Task: estimate the r2SCAN+D3(BJ)-ATM result for monoclinic calcium lanthanum bismuth oxide Ca2LaBiO6 in C2/m, monoclinic.
Answer: energy of formation -2.59 eV per atom

Task: estimate the PET-MAD (a learned potential that was trained on r2SCAN), at its own relaxed structure and not DFT's result for B2 YAg.
Answer: energy of formation -0.33 eV per atom
Experimentally, it has a formation enthalpy of -53.6 kJ/mol.

Task: estimate the r²SCAN result for a statistically disordered mixed crystal of Lu2Ru0.5Sn1.5O7 in Fd-3m, cubic.
Answer: energy of formation -2.69 eV per atom

Q: What does r²SCAN give for CsCu2F5 in P21/c?
A: The energy of formation is -2.17 eV per atom.

Q: What does r²SCAN give for orthorhombic hafnium tantalum phosphide HfTaP in Pnma, orthorhombic?
A: The energy of formation is -1.06 eV per atom.

Q: What does r2SCAN+rVV10 give for CaCdCl4 in P2/m?
A: The energy of formation is -2.09 eV per atom.

Task: estimate the r2SCAN+rVV10 result for hexagonal CeGdH2Cl4 in P-6m2, hexagonal.
Answer: energy of formation -2.07 eV per atom

Q: What does PET-MAD-S 1.6 (machine-learned potential) give for monoclinic In4N3P in Cm, monoclinic?
A: The energy of formation is -0.05 eV per atom.

Q: What does r²SCAN give for YCu3 in Cmcm?
A: The energy of formation is -0.20 eV per atom.

Q: What does PBEsol give for tetragonal beryllium silver tin sulfide BeAg2SnS4 in I-42m, tetragonal?
A: The energy of formation is -0.42 eV per atom.

Q: What does r²SCAN give for tetragonal molybdenum germanide Mo9Ge in P4/m, tetragonal?
A: The energy of formation is 0.25 eV per atom.

Q: What does PBEsol give for tetragonal lithium bismuth selenide Li3BiSe4 in I-42m, tetragonal?
A: The energy of formation is -0.65 eV per atom.